DFT results

[PBEsol] KTlO [C2/m]: lattice constant a = 12.83 Å, lattice constant b = 3.605 Å, lattice constant c = 6.239 Å, density = 6.247 g/cm³, mean distance to the nearest neighbour = 2.448 Å, β of the conventional cell = 107.0 °; vs lab value: a = 12.91, b = 3.625, c = 6.283 Å (on the paper's own axes)
[r2SCAN] Ca4ZrN3 [R-3m]: formation energy = -1.16 eV/atom
[r²SCAN+rVV10] amorphous (B₂O₃)₀.₃₄₂(SiO₂)₀.₆₅₈ (remark: a learned potential made the glass): harmonic heat capacity (100 K) = 0.301 J/(g K), harmonic heat capacity (150 K) = 0.451 J/(g K), harmonic heat capacity (200 K) = 0.582 J/(g K), harmonic heat capacity (250 K) = 0.697 J/(g K), harmonic heat capacity (300 K) = 0.797 J/(g K), harmonic heat capacity (400 K) = 0.957 J/(g K)
[r2SCAN] Sr2MgRhZn6 [R-3m]: electrons per atom (filled shells, Rh 4d) = 9.0, band centre from the Fermi level (filled shells, Rh 4d) = -2.57 eV, electrons per atom (filled shells, Zn 3d) = 10, band centre from the Fermi level (filled shells, Zn 3d) = -7.43 eV
[HSE06] KV₄O₁₀ [Cmcm, no. 63]: calculated band gap = 0.00 eV
[r²SCAN+rVV10] C₁₄H₁₇BrCl₂N₂S [P1̄, no. 2]: electron density of states mass = 5.2 m_e, effective density of conduction states at 300 K = 3e+20 per cm³, distance to the next conduction band = 0.02 eV, hole mass = 17 m_e, hole density of states mass = 12 m_e, effective density of valence states at 300 K = 1.1e+21 per cm³
[rVV10] Sr₂Zn₃NiSi₄N₂ [C222, no. 21]: density of states within about 0.4 eV of the Fermi level = 0.252 states/eV per atom
[r²SCAN+U+rVV10] NaMn₃Cl₈ [C2/m, no. 12]: formation energy = -1.56 eV/atom